Computed values

Q: What does PBE0 give for ordered Hg0.5Mg0.5Se0.5Te0.5 in Pmm2?
A: The computed min. direct gap is 1.896 eV.

Task: estimate the r2SCAN result for TlKBr2 in P4/mmm.
Answer: electronic contribution to the dielectric constant from r2SCAN 3.53

When LiGaO2 (Pna21) is measured, the volume is 10.75 Å³/atom (diffraction).
Task: estimate the PBEsol result for LiGaO2 in I41/amd.
Answer: mean atomic volume 9 Å^3/atom

Q: What does r2SCAN+D3 give for GaCaTeBr3 in P3m1?
A: The net magnetization is 0.0 μB per atom.

Q: What does PBE give for a (1 1 0)-oriented BiAuBa surface in F-43m?
A: The WF is 3.5 eV.

Measurements on SiC (6H, P63mc) find a thermal conductivity of 490 W/(m K) (single crystal, in the basal plane, 300 K, high purity) and a thermal conductivity of 273 W/(m K) (single crystal, along c, 300 K, semi-insulating). Measurements on SiC (α, P63mc) find a thermal conductivity of 500 W/(m K) (298 K).
Q: What does PET-MAD-S 1.6+D3(BJ) (machine-learned potential) give for 15R-carborundum?
A: The directionally averaged lattice thermal conductivity κ_L at 300 K is 403.5 W/(m K), the κ_lat ⊥ c at 300 K is 440.0 W/(m K), the c-axis component of the lattice thermal conductivity tensor at 300 K is 330.5 W/(m K) and the direction-averaged lattice contribution to the thermal conductivity at 300 K with every element isotopically pure is 445.9 W/(m K).

Task: estimate the PBEsol result for ordered MgS0.5Te0.5 in P-4m2.
Answer: lowest zone-center optical phonon frequency (negative if imaginary) 84.10 1/cm, directionally averaged lattice thermal conductivity κ_L at 300 K 9.699 W/(m K), κ_lat ⊥ c at 300 K 11.00 W/(m K), c-axis component of the lattice thermal conductivity tensor at 300 K 7.092 W/(m K) and direction-averaged lattice contribution to the thermal conductivity at 300 K with every element isotopically pure 10.18 W/(m K)

In the lab, Mg0.5Zn0.5O (alloy, P63mc) shows a band gap of 4.5 eV (film).
Task: estimate the HSE06 result for ordered Mg0.5Zn0.5O in C2/m.
Answer: computed direct gap E_g^dir 4.80 eV

Task: estimate the r2SCAN result for Ru2FeTa in Fm-3m.
Answer: maximum local magnetic moment 3.48 μ_B, magnetisation μ_0M 0.95 T, magnitude of the spin polarization at the Fermi level 18 % and energy by which FM order is favored over the best competing order 56 meV per magnetic atom

Q: What does r2SCAN give for L12 AlZr3 (external pressure of 4 GPa)?
A: The λ is 0.433 and the electronic mean free path at T = 300 K is 4.682 nm.

Task: estimate the band-to-band tunnelling in the simulated diode, from HSE06-matched PBE bands result for an Al3InAs4 region 1.15 µm thick with a doping level of 1 × 10¹⁵ cm⁻³ (remark: an upper limit).
Answer: log10 tunneling leakage at breakdown -20 A/cm²

Task: estimate the r2SCAN+rVV10 result for Pb2BaP2 in P-3m1.
Answer: E_form -0.6 eV per atom